Calculated properties

Within HSE06, Mg2Zn3Se5 [I-4m2] is found to have a computed minimum direct energy gap of 2.79 eV.

Within r2SCAN+rVV10, CdIn2I4 [I-42m] is found to have a net magnetization of 0.00 Bohr magnetons per atom.

Cu3Ga2 [R-3m] was studied in PBEsol, where its density equals 8.542 g/cm³, its ⟨d_NN⟩ equals 2.454 Å, its unit-cell parameter a equals 4.190 Å, its c equals 12.66 Å and its ⟨d_NN⟩ (Cu site, 14-fold coordination) equals 2.720 Å.

Within PBE, double perovskite LiLa2RuO6 is found to have a density of 6.33 g/cm³, a ΔE vs. competing phases of -33 meV atom⁻¹ and a crystal binding energy relative to isolated atoms of 6.00 eV per atom.

Cu3Sn [Pmmn] was studied in a learned potential, quasi-harmonic to first order, on a structure that the potential relaxed and DFT didn't, where its MLIP-predicted CLTE at T = 300 K, averaged over the three axes equals 18.2 ppm/K, its average Grüneisen parameter at 300 K from a machine-learning potential equals 2.34, its thermal pressure coefficient at 300 K from a machine-learning potential equals 6.65 MPa/K, its α_a(300 K) from a machine-learned interatomic potential equals 16.3 ppm/K, its α_b (300 K, MLIP) equals 22.0 ppm/K and its linear thermal expansion coefficient α_c at 300 K calculated with a machine learning interatomic potential equals 16.3 ppm/K. In experiments on it, the linear thermal expansion coefficient is 19 10⁻⁶/K (orthorhombic Cu3Ti type) and the linear thermal expansion coefficient is 19 10⁻⁶/K (polycrystal, 293 K, push-rod dilatometry from -50 to 200 C).

YCdSn3P5 [R3m] was studied in r²SCAN, where its solar-weighted absorptance of a planar surface equals 48 %, its localised surface plasmon Q factor (−ε_1/ε_2) for 532 nm light equals 0.00, its optical reflectivity at a wavelength of 532 nm equals 48 % and its visible light transmittance of a film 10 nm thick equals 21 %.

SrTa2V2O11 [Cm] was studied in r²SCAN, where its ε_elec from r2SCAN equals 4.17.

Within r2SCAN+rVV10, NaCuP [P63/mmc] is found to have a computed bandgap energy of 0.00 eV.